Computed values

We ran DFT (r2SCAN) on ScHfZr4Si4 (space group P4/m) and found that its electron occupation of the 3d subshell per scandium atom is 1.8, its centre of gravity of the occupied Sc 3d states with respect to the Fermi energy is -1.34 eV, its electron occupation of the 5d subshell per hafnium atom is 3.1, its centre of gravity of the occupied Hf 5d states with respect to the Fermi energy is -1.61 eV, its electron occupation of the 4d subshell per zirconium atom is 3.2 and its centre of gravity of the occupied Zr 4d states with respect to the Fermi energy is -1.92 eV.
When Sr2P3 (space group Pnna) is calculated with DFT (r2SCAN), the R at λ = 450 nm is 28 %, the R at λ = 550 nm is 28 %, the R at λ = 633 nm is 30 % and the R at λ = 650 nm is 30 %.
When Au4CdHgBr8 (space group Amm2) is calculated with DFT-PBEsol (remark: doubtful: it relaxed to a cell whose proportions differ from the given one's by over 8%), the theoretical electronic band gap is 0.72 eV.
We ran DFT (r2SCAN) on zircon-type NbBO4 (evaluated at temperature T = 300 K) and found that its 50% quantile of the κL-weighted phonon frequency distribution for a 100 nm grain size is 162 cm-1 and its 90% quantile of the κL-weighted phonon frequency distribution for a 100 nm grain size is 339 cm-1.
When Gd2Ni2In (space group Cmmm) is calculated with DFT (r2SCAN), the magnetic moment is 0.00 Bohr magnetons per atom.
We ran DFT (r2SCAN) on MnFe3Si8 (space group P4/mmm) and found that its unscreened Drude plasma energy is 2.15 eV, its lowest unscreened intraband plasma energy over electric-field directions is 1.76 eV, its total solar absorptance of an opaque surface is 58 %, its fraction of daylight transmitted by a 10-nm-thick film is 26 %, its hyperbolic bandwidth is 0.00 eV and its avg. Im ε_inter for λ from 800 to 2500 nm is 14.
We ran r²SCAN+rVV10 on amorphous Zn0.51Sn0.49O1.49 (remark: a learned potential made the glass) and found that its cv (harmonic, 100 K) is 0.186 J/(g K), its cv (harmonic, 150 K) is 0.271 J/(g K), its cv (harmonic, 200 K) is 0.336 J/(g K), its cv (harmonic, 250 K) is 0.383 J/(g K), its cv (harmonic, 300 K) is 0.418 J/(g K) and its cv (harmonic, 400 K) is 0.462 J/(g K).
We ran r²SCANh on Mg2Ti3O8 (space group C2/m) and found that its volume per atom is 10.8 Å³/atom.
We ran r²SCAN+rVV10 shifted to the HSE06 gap on C10H24ClGaN2O2 (space group P-1) and found that its threshold energy for direct absorption of 1 per micrometer is 6.58 eV, its theoretical absorption edge offset above Eg is 0.24 eV, its threshold energy for direct absorption of 10 per micrometer is 7.00 eV, its absorption coefficient at 589 nm from direct transitions is 0.00 per μm and its ideal solar cell efficiency for a 0.5 μm thick absorber with direct absorption only is 0.0 %.
We ran r²SCAN with HSE06 band edges on the Zr_Y defect in SrY2Si3O10 (space group P-1) (most favourable growth environment for this defect, position 2i, (x, y, z) = (0.34, 0.24, 0.69)) and found that its defect formation energy E^f for a mid-gap Fermi level is -0.52 eV.
We ran r²SCANh on SrZnO2 (strontium zinc oxide) (space group Pnma) and found that its theoretical direct gap Eg^dir is 3.67 eV, its density ρ is 5.62 g/cm^3 and its formation energy with respect to competing phases is -13 meV/atom. Experiment gives SrZnO2 (Pnma) a band gap of 3.95 eV (nanostructure, optical absorption edge).
When Fe2Co4NiPd3 (space group P1) is calculated with DFT-PBEsol, the Pd–neighbour distance averaged over the 12 closest atoms is 2.606 Å.
When a Mo(110) contact to PbI2 monolayer is calculated with r²SCAN+rVV10 (remark: the sheet didn't stay whole), the unrelaxed interfacial cleavage energy is 2.170 J m-2, the interlayer distance is 2.51 Å, the contact work function is 4.602 eV and the vacuum level shift on adding the 2D layer is 0.022 eV.
When MgTi2Ir3 (space group P4/mmm) is calculated with SevenNet-l3i5 (machine-learned potential), the E_form is -0.85 eV per atom.
When CaPdPtGe2 (space group I-4m2) is calculated with DFT-PBEsol, the bulk modulus B is 102 GPa.
When Ba2RuO2Se2 (space group C2/m) is calculated with hybrid DFT (HSE06), the optical permittivity ε_opt is 6.97, the refractive index (RI) is 2.64, the birefringence Δn is 0.713, the optical reflectivity at photon energies below Eg is 0.203 and the electronic contribution to the polarizability is 24.7 Å³ per formula unit.
When tin-119 Mössbauer spectra of Li6AuSn (space group R-3m) is calculated with DFT (r2SCAN), the Sn IS vs. CaSnO3 or SnO2 is 1.83 mm/s, the Mössbauer quadrupole splitting of tin is -0.22 mm/s, the electric field gradient (EFG) Vzz at tin nuclei is 2.60 ×10²¹ V/m² and the EFG asymmetry (Sn) is 0.00.
We ran DFT (r2SCAN) on Li3Pd2Sn (space group Fddd) and found that its ħω_p is 4.76 eV, its Fermi velocity vF (rms) is 7.58 ×10⁵ m/s, its ρ0λ product is 17.5 ×10⁻¹⁶ Ω m², its plasma frequency along the direction where it is lowest is 4.01 eV, its largest principal plasma frequency is 5.46 eV and its resistivity scaling figure of merit ρλ for the best axis is 15.1 ×10⁻¹⁶ Ω m².
We ran DFT (r2SCAN) on VNb2TiN4 (space group P3m1) and found that its E_form is -1.35 eV per atom.
We ran DFT (r2SCAN) on BaHfGe2O7 (space group C2) (evaluated at temperature T = 600 K) and found that its third-order force as a percentage of the second-order force for classical thermal displacements is 22, its four-phonon percentage of the total scattering rate of heat-carrying phonons is 13 and its off-diagonal contribution to lattice thermal conductivity in percent is 19.
When Nb3MoRu2 (space group Cmmm) is calculated with PET-OMat-S (machine-learned potential), the volume per atom is 16.3 Å³/atom.
We ran r²SCAN with spin–orbit coupling on Na2InBS4 (space group I-4) and found that its spin-orbit-induced spin splitting in the valence band is 0.00 meV and its spin splitting ΔCB is 0.00 meV.
We ran DFT (r2SCAN) on Ta8Ni7B6 (space group P-6) (remark: the magnetic order is undecided) and found that its magnetic moment is 0.00 Bohr magnetons per atom.
When SrTa2O6 (strontium metatantalate) (space group C2/m) is calculated with DFT-PBEsol, the energy difference ΔE with respect to the P4/mmm phase is 39.21 meV/atom.